Simulation summary

Crystal, Space group, Theory, Remark, Result, measured
amorphous As27Ge42Se31, -, r2SCAN+rVV10, a learned potential made the glass; this method failed its lab check; its conductivities tend to be low, κAF(300 K) 0.208 W/m-K; thermal diffusivity (300 K) 0.137 mm²/s, -
monoclinic La2YScTe4 (lanthanum yttrium scandium telluride), P2/m, r2SCAN+rVV10, -, Fermi-level density of states g(EF) in the presence of SOC 0.64 per eV per atom, -
rhombohedral RbBiTe2 (rubidium bismuth telluride), R-3m, r2SCAN shifted to the HSE06 gap + spin-orbit coupling, -, static index of refraction (electronic only) 3.58; high-frequency dielectric constant 12.8; n at 589 nm 3.89; zero-frequency electronic birefringence Δn(0) 0.674; Δn at 589 nm 0.133; optical absorption edge at 1 μm⁻¹ (direct transitions only) 1.05 eV, -
"amorphous Ta2O5-Nb2O5-HfO2 (25.4 mol% Nb2O5 and 24.6 mol% HfO2, balance Ta2O5)", -, r2SCAN with HSE06's shift, a learned potential made the glass, theoretical optical band gap (Tauc) 4.359 eV; refractive index n at λ = 633 nm 2.109, -
cubic FePd6Bi intermetallic, Fm-3m, r2SCAN, -, n(Fe 3d) per atom summed over filled states 6.3; EF-referenced center of mass of the occupied Fe 3d partial DOS -4.04 eV; n(Pd 4d) per atom summed over filled states 9.4; EF-referenced center of mass of the occupied Pd 4d partial DOS -2.85 eV; n(Bi 6s) per atom summed over filled states 1.7; EF-referenced center of mass of the occupied Bi 6s partial DOS -11.76 eV, -
triclinic C22H15Cl2O6P, P1, SevenNet-0+D3(BJ) (machine-learned potential), -, volume per atom 11.2 A^3/atom, "volume 11.67 Å³/atom (293 K, diffraction)"
orthorhombic CaBi2O4 (calcium bismuth oxide), Imma, r2SCAN + spin-orbit coupling, -, "Seebeck coefficient S (undoped, DOS scattering, 900 K) -324 uV/K", -
monoclinic CsFe2F6 (cesium iron fluoride), C2/m, r2SCAN+U, -, mass density 4.12 g/cm3, -